Calculated properties

We ran DFT (PBEsol) on OsO2 (P42/mnm) (at 10 GPa) and found that its ρ(300 K) is 26.7 uOhm cm. Experimentally, OsO2 (P42/mnm) at ambient pressure has a resistivity of 60 μΩ cm (300 K).

We ran HSE06@PBE on Li2CN2 (I4/mmm) (+2% uniaxial strain along [001]) and found that its calculated band gap E$_{g}$ is 4.87 eV.

When KCl is calculated with DFT (PBEsol), the hole conductivity effective mass (directional harmonic mean) is 1.585 m_e, the VRH shear modulus G is 9.98 GPa, the Young's modulus (Voigt–Reuss–Hill average) is 25.40 GPa, the second-order elastic constant C$_{11}$ is 43.60 GPa and the second-order elastic constant C$_{12}$ is 6.12 GPa. Experimentally, KCl (Fm-3m) has a shear modulus of 9.6 GPa (polycrystal, 298 K), a Young's modulus of 25 GPa (cubic, 293 K, polycrystal average from single-crystal data), a C11 of 40.9 GPa (single crystal, 298 K) and a C12 of 6.6 GPa (single crystal, 300 K).

When Ni$_{5}$CuP (P4/mmm) is calculated with DFT (r2SCAN), the magnetic moment per atom is 0.00 μB per atom.

We ran DFT (r2SCAN) on ZrSnO4 (Pnc2) and found that its max. k_t² is 2.8 %, its highest longitudinal piezoelectric charge constant is 11.3 pC/N, its highest longitudinal piezoelectric stress constant is 0.95 C m⁻², its largest transverse piezoelectric stress coefficient e$_{31}$,f of a film clamped in plane is 1.28 C m⁻², its maximum longitudinal piezoelectric voltage coefficient is 68.8 mV m/N and its maximum energy harvesting figure of merit e$_{31}$,f²/ε is 9.8 GPa.

We ran hybrid DFT (HSE06) on Ba2TiTeO6 (Fm-3m) and found that its calculated minimum vertical gap between the valence and conduction bands is 2.45 eV, its density ρ is 6.42 g cm⁻³ and its E$_{compound}$ − E$_{competing}$ phases is 164 meV per atom.

When RhPtCuAl3 (P4mm) is calculated with PET-OMat-S (machine-learned potential), the frequency of the lowest Γ-point optical mode (negative values denote imaginary frequencies) is 76.90 cm^-1.

We ran the Bethe-Salpeter equation (on r²SCAN's bands) on Rb$_{3}$H$_{2}$(OH) (Pm) and found that its BSE-calculated electron–hole binding energy of the lowest-lying spin-singlet exciton is 1.082 eV, its first bright exciton energy above S$_{1}$ is 0.000 meV, its energy spacing from the lowest singlet exciton (S$_{1}$) to the first nondark one is 0.000 meV, its total oscillator strength of the first bright excitonic transition is 2.68 per nm³ and its singlet–triplet exchange splitting of the lowest exciton is 456.8 meV.

We ran LAK on rock-salt SrS (Fm-3m) and found that its volume is 28.0 Å3/atom. When it is measured, the volume is 27.26 Å³/atom (diffraction).

We ran PET-OMat-S (machine-learned potential) on zinc-blende BP (biaxially strained by -1.2% in the (001) plane) and found that its orientation-averaged phonon thermal conductivity at 300 K is 464.0 W/mK, its basal-plane (⊥ c) lattice thermal conductivity at T = 300 K is 462.8 W/mK, its κ$_{L}$,c(300 K) is 466.5 W/mK and its average κ$_{L}$ at 300 K (isotopically pure) is 521.5 W/mK. Measurements on unstrained BP (F-43m) find a thermal conductivity of 490 W/(m K) and a thermal conductivity of 490 W/(m K) (295 K, time-domain thermoreflectance). Measurements on unstrained BP (cubic, F-43m) find a thermal conductivity of 500 W/(m K) (298 K).

When BaPtH₆ (R-3m, rhombohedral) is calculated with DFT (r2SCAN), the density ρ is 5.88 g cm⁻³, the E$_{compound}$ − E$_{competing}$ phases is -59 meV per atom and the cohesive energy per atom is 3.27 eV/atom.

When K2MnCl5 (P4/mmm) is calculated with r²SCAN+U, the maximum atomic magnetic moment μ$_{max}$ is 3.76 μB, the spontaneous magnetization is 0.00 T and the lowest energy among non-FM spin configurations, referenced to FM is -59 meV per magnetic atom.

We ran DFT (PBE) on the (100) face of SrNiSn$_{3}$ (I4mm) (nonmagnetic calculation) and found that its workfunction is 3.75 eV.

We ran SevenNet-0 (machine-learned potential) on SrPb$_{3}$ (Pm$\bar{3}$m) and found that its alloy formation energy referenced to the Fm$\bar{3}$m phases of strontium and lead is -355.1 meV per atom.

When KTaO3 (Pm-3m) (at 4 GPa) is calculated with DFT-LDA, the volume is 12.1 Å3/atom. Experiment gives KTaO3 (Pm-3m) at ambient pressure a volume of 12.69 Å³/atom (298 K, diffraction).

When Be(OH)F (Pmn21) (gap: G0W0) is calculated with the Bethe-Salpeter equation (on r²SCAN's bands, from G0W0's gap), the calculated energy of the lowest optically active exciton (with E$_{g}$ from G0W0) is 8.97 eV.

When Mg$_{2}$IrH$_{4}$ (I4/mmm) is calculated with DFT (r2SCAN), the density ρ is 5.87 g cm⁻³, the E$_{compound}$ − E$_{competing}$ phases is 2 meV per atom, the cohesive energy per atom is 3.27 eV/atom and the density of states at the Fermi energy is 0.13 per eV per atom.

When ordered Ge$_{0.25}$Si$_{0.75}$ (P3m1) (-1.5% axial strain along [0001] at fixed cross-section) is calculated with PBEsol+SOC, the calculated smallest direct gap is 0.493 eV.

We ran optB86b-vdW on KHgF3 (R3c) and found that its magnetic moment per atom is 0.00 μB per atom.

We ran DFT (r2SCAN) on LiCaSb (P$\bar{6}$2m) and found that its density ρ is 3.72 g cm⁻³ and its cohesive energy per atom is 3.17 eV/atom.

We ran DFT (r2SCAN) on PrSF (P4/nmm) (remark: 4f moments left out) and found that its magnetic moment per atom is 0.00 μB per atom.

We ran r²SCAN+U on BaNi$_{3}$FeO$_{8}$ (C2/m) and found that its density ρ is 4.59 g cm⁻³ and its E$_{compound}$ − E$_{competing}$ phases is 55 meV per atom.

We ran r²SCAN+rVV10 on LuOCl (R-3m) (remark: without LO-TO splitting) and found that its ω$_{max}$(Γ) is 506 cm^-1.

We ran DFT (PBE) on RbSnBr$_{3}$ (Pm$\bar{3}$m) (under biaxial strain of +1% in the (111) plane, other dimensions fixed) and found that its frequency of the lowest Γ-point optical mode (negative values denote imaginary frequencies) is -40.35 cm^-1.

We ran DFT (PBE) on LiF (+1.5% axial strain along [001] at fixed cross-section) (remark: doubtful) and found that its hole conductivity effective mass (directional harmonic mean) is 2.354 m_e.

When KPtTl (Pnma) is calculated with DFT (PBEsol), the logarithmic average phonon frequency ω$_{log}$ is 7.1 meV and the electron–phonon coupling constant times mean square phonon energy is 20 meV².

We ran DFT (PBE) on Zr$_{2}$Ni$_{2}$InSb (P$\bar{4}$m2) and found that its density ρ is 7.66 g cm⁻³, its E$_{compound}$ − E$_{competing}$ phases is -79 meV per atom, its cohesive energy per atom is 5.11 eV/atom and its density of states at the Fermi energy is 0.02 per eV per atom.

We ran DFT (r2SCAN) on NaOH·3H2O (Pc) and found that its volume is 7.6 Å3/atom.

When anti-CdI2-type Ta$_{2}$C is calculated with DFT (PBEsol), the DOS within ~0.2 eV of E$_{F}$ is 0.232 states/eV per atom, the Fermi-surface average of v$_{F}$ is 4.414 10⁵ m/s, the Drude plasma energy ħω_p averaged over directions is 3.588 eV, the in-plane Drude plasma frequency is 3.457 eV, the Drude plasma energy ħω_p along the c axis is 3.838 eV and the orientation-averaged ρλ product is 22.69 10⁻¹⁶ Ω m².

We ran DFT (PBEsol) on Ti₂MoCN₂ (I4/mmm, tetragonal) and found that its volume is 9.6 Å3/atom.

When alpha-GeTe (R3m) (-2% biaxial strain in the (0001) plane) is calculated with DFT (PBE), the CBM effective mass is 0.44 m_e.

When Ac$_{3}$InN (Pm$\bar{3}$m) is calculated with DFT (PBEsol), the formation energy from the elements is -0.75 eV/atom.